Computed values

According to r2SCAN, HfZr2B2C2 (R-3m) has an average volume per atom of 11.7 Å³ per atom. At the r2SCAN level, Nb2VCoP2 (niobium vanadium cobalt phosphide) (Pmc21) shows an average volume per atom of 13.3 Å³ per atom. According to r2SCAN+D4, 3C-GaP has an average volume per atom of 20.0 Å³ per atom. In experiments on it, the volume is 20.24 Å³/atom (diffraction). At the r2SCAN level, the La-Lu-Sn compound La2LuSn (P4/mmm) shows an average volume per atom of 30.0 Å³ per atom. According to r2SCAN, Pt2Au7In3 (P4/mmm) has an average volume per atom of 17.8 Å³ per atom. According to r2SCAN, the Ta-Tc-Fe-Ru compound TaTcFeRu (F-43m) has an average volume per atom of 14.6 Å³ per atom. According to PBEsol, ThPtZn (Pnma) has an average volume per atom of 20.2 Å³ per atom. According to r2SCAN, ilmenite-type CaSnO3 has an average volume per atom of 13.4 Å³ per atom. In the lab, CaSnO3 (R-3) shows a volume of 13.29 Å³/atom (diffraction).